With PBEsol, we obtain for SrCa<sub>3</sub>Cu<sub>4</sub> in P3m1 a density of states within about 0.4 eV of the Fermi level of 0.611 states/eV per atom.

Calculations on CaBi3O7 in Pnma with r2SCAN yield a plasma frequency along a of 0.26 eV, a plasma frequency along b of 2.22 eV and a plasma frequency along c of 1.37 eV.

Calculations on BaCa2Zn2 in Cmmm with r2SCAN yield a permittivity at 633 nm (ε1) of -7.3 and a permittivity at 633 nm (ε2) of 8.9.

With r2SCAN, we obtain for Br migration by the vacancy mechanism in LiBr (rock-salt, charge +1) a migration barrier (one hop, over the shortest distance, 3.87 Å) of 0.72 eV.

Calculations on CoSn<sub>6</sub>Sb in C2/m with r2SCAN yield a states at the Fermi level of 0.36 per eV per atom.

Calculations on Ti2Ni2GeSb in I-42d with r2SCAN (remark: without LO-TO splitting) yield a highest zone-center phonon frequency of 294 cm⁻¹.

With r2SCAN+rVV10 shifted to the HSE06 gap, we obtain for BaLaAuSe<sub>3</sub> in Cmcm a refractive index at long wavelengths of 2.67, an electronic permittivity of 7.12, a refractive index at 589 nm of 2.95, a birefringence at long wavelengths of 0.057, a birefringence at 589 nm of 0.097 and an onset of direct absorption at 1 per μm of 2.38 eV.

Calculations on Cr<sub>2</sub>Ge<sub>2</sub>STe<sub>3</sub> in R3m with PBEsol (remark: without LO-TO splitting) yield a highest zone-center phonon frequency of 202 cm⁻¹.

Calculations on the Pd (110)–ML ZrS<sub>3</sub> interface with r2SCAN+rVV10 (remark: the sheet didn't stay whole) yield a unrelaxed work of separation of 2.264 J/m², a spacing of 1.862 Å and a work function of the contact of 4.898 eV.

With r2SCAN, we obtain for CdSnAsSb in I212121 a bulk modulus of 48 GPa.

Calculations on CB electrons in silver fluoride (AgF) in P6<sub>3</sub>/mmc with r2SCAN + SOC (remark: The undoped crystal's own electrons and holes change the coefficient by 10 μV/K or more up to 10¹⁹ per cm³ at 300 K, up to 10¹⁹ at 600 K and up to 10²⁰ at 900 K, and the second set's often at heavier doping and lower temperature too. Those values hang on the gap, and on giving electrons and holes the same relaxation time. r2SCAN usually makes a gap too narrow. HSE06 gives these bands a gap of 1.43 eV) yield a highest power factor over relaxation time (300 K) of 2.6 ×10¹⁰ W/(m K² s), a highest power factor over relaxation time (600 K) of 6.9 ×10¹⁰ W/(m K² s) and a highest power factor over relaxation time (900 K) of 12 ×10¹⁰ W/(m K² s).

With r2SCAN, we obtain for SrNiRhCu in R3m a plasma frequency of 3.10 eV, a rms Fermi velocity of 3.54 ×10⁵ m/s, a resistivity times mean free path of 19.0 ×10⁻¹⁶ Ω m², a lowest plasma frequency of 2.12 eV, a highest plasma frequency of 3.49 eV and a resistivity times mean free path along best axis of 13.9 ×10⁻¹⁶ Ω m².

Calculations on PbMgSi2O6 in C2/c with r2SCAN yield a formation energy of -2.71 eV per atom.

With r2SCAN+rVV10, we obtain for I4/mmm In(001) on F-43m YPtSb(100) (remark: this method failed a lab check: work of separation) a work of separation of 1.49 J/m².

Calculations on CrAu<sub>2</sub> in Pnma with vdW-DF (remark: not the ground state; doubtful: it includes the strain energy of another functional's geometry) yield a formation energy of 0.19 eV per atom.

Calculations on Ru34SiO2 in P-3m1 with r2SCAN yield a formation energy of -0.16 eV per atom.

Calculations on Ba<sub>2</sub>Ag<sub>2</sub>Sn in C2/c with r2SCAN yield an elastic constant (C46) of -0.6 GPa.

Calculations on interstitial H in Ga2Si2O7 in P21/c (in the growth that favours it most) with r2SCAN with HSE06 band edges yield a formation energy with Fermi level in mid gap of 0.53 eV.

Calculations on double perovskite barium magnesium tungstate in Fm-3m with HSE06 (remark: without LO-TO splitting) yield a highest zone-center phonon frequency of 832 cm⁻¹. In the lab, it shows a highest zone-centre phonon of 812 cm⁻¹ (powder, Raman).

With r2SCAN, we obtain for HfTiPt2 in Amm2 a mean Bader basin volume (Hf) of 12.7 Å³, a mean Bader basin volume (Ti) of 10.1 Å³ and a mean Bader basin volume (Pt) of 23.6 Å³.

Calculations on GdPt<sub>2</sub>In in P6<sub>3</sub>/mmc with r2SCAN yield a net magnetic moment of 1.80 μB per atom.

Calculations on the (110) surface of Al2SiTe in I-42d with band alignment in G0W0 (on r2SCAN's bands) yield a surface ionisation energy by G0W0 at the most stable face of 5.83 eV and a surface electron affinity by G0W0 of 4.00 eV.

Calculations on ScIr3Si7 in R-3c with r2SCAN + SOC (remark: The undoped crystal's own electrons and holes change the coefficient by 10 μV/K or more up to 10²⁰ per cm³ at 300 K, up to 10²⁰ at 600 K and up to 10²⁰ at 900 K, and the second set's often at heavier doping and lower temperature too. Those values, of which some even have their sign reversed, hang on the overlap, and on giving electrons and holes the same relaxation time. HSE06 gives these bands no gap) yield a undoped Seebeck coefficient (a, 300 K) of -51 μV/K, a undoped Seebeck coefficient (a, 600 K) of -51 μV/K, a undoped Seebeck coefficient (a, 900 K) of -24 μV/K, a undoped Seebeck coefficient (c, 300 K) of -16 μV/K, a undoped Seebeck coefficient (c, 600 K) of -12 μV/K and a undoped Seebeck coefficient (c, 900 K) of -3 μV/K.

With r2SCAN+rVV10, we obtain for Fm-3m Ca (110) deposited on F-43m Li<sub>2</sub>AgSb (110) (remark: this method failed a lab check: work of separation) a work of separation of 1.35 J/m².

With r2SCAN + SOC, we obtain for CB electrons in LiSrTa<sub>2</sub>O<sub>6</sub>(OH) in Ama2 a Seebeck coefficient at 300 K (doping 1e+18 per cm³) of -479 μV/K, a Seebeck coefficient at 300 K (doping 1e+19 per cm³) of -281 μV/K, a Seebeck coefficient at 300 K (doping 1e+20 per cm³) of -92 μV/K and a Seebeck coefficient at 300 K (doping 1e+21 per cm³) of -22 μV/K.

With r2SCAN, we obtain for Ta<sub>2</sub>Nb<sub>2</sub>AsN<sub>3</sub> in Pmm2 (+0.8% (001) biaxial strain) a lattice constant a of 3.008 Å, a lattice constant b of 3.056 Å, a lattice constant c of 10.92 Å, a density of 11.00 g/cm³, a mean distance to the nearest neighbour of 2.310 Å and a shortest distance from N to its first shell of neighbours of 2.275 Å.

With r2SCAN, we obtain for TiPd<sub>2</sub>Pt<sub>9</sub> in P4/mmm an elastic constant (C11) of 331 GPa, an elastic constant (C12) of 216 GPa, an elastic constant (C13) of 206 GPa, an elastic constant (C33) of 336 GPa, an elastic constant (C44) of 88.9 GPa and an elastic constant (C66) of 106 GPa.

Calculations on Mo<sub>6</sub>FeNi<sub>3</sub>N<sub>2</sub> in P2<sub>1</sub> with r2SCAN yield a states at the Fermi level per eV per atom of its element (Mo 4d) of 0.57, a states at the Fermi level per eV per atom of its element (Fe 3d) of 0.90, a states at the Fermi level per eV per atom of its element (Ni 3d) of 0.67 and a states at the Fermi level per eV per atom of its element (N 2p) of 0.11.

Calculations on LiY<sub>2</sub>AgSe<sub>4</sub> in P2/m with r2SCAN yield an electron mass (along b) of 0.53 m_e, an electron mass (at 8° from the normal to the ab plane) of 0.67 m_e and an electron mass (at 8° from a) of 0.85 m_e.

Calculations on Sr-ended SrSnO<sub>3</sub> (010) covered by CuZn (110) with r2SCAN+rVV10 (remark: this method failed a lab check: a work of adhesion's change between two substrates) yield a work of separation of 0.77 J/m², a work of adhesion (at most twice the metal's surface energy) of 0.77 J/m² and a contact angle of 122 degrees.

Calculations on Mn<sub>3</sub>Fe in Immm with r2SCAN+rVV10 yield a net magnetic moment of 0.00 μB per atom.

With r2SCAN, we obtain for RbPd<sub>5</sub>Sb<sub>3</sub> in Cmcm a shear modulus of 28 GPa and a Young's modulus of 76 GPa.